Simulation summary

1. ZnCd2Al2Se6 in No. 1: SG4 atomic volume 25.7 Å3/atom
2. L10 CoPt in P4/mmm, +1% uniaxial strain along [001]: optB88-vdW atomic volume 13.5 Å3/atom; vs experiment: unstrained CoPt (P4/mmm): volume = 13.34 Å³/atom (diffraction)
3. Al2Se5 in No. 87, uniaxial [100] strain of +1%: AM05 atomic volume 24.7 Å3/atom
4. Lu2Sc2InN5 in R3m: DFT (PBEsol) atomic volume 12.2 Å3/atom
5. HgGeS in No. 44: r²SCAN+rVV10 atomic volume 24.9 Å3/atom
6. half-Heusler LuPtSb in F-43m: DFT (r2SCAN) atomic volume 22.8 Å3/atom
7. Rb3Cu2HgCl9 in No. 164: r²SCAN+rVV10 atomic volume 24.3 Å3/atom
8. AgPdIrO4 in No. 74: DFT (r2SCAN) atomic volume 13.0 Å3/atom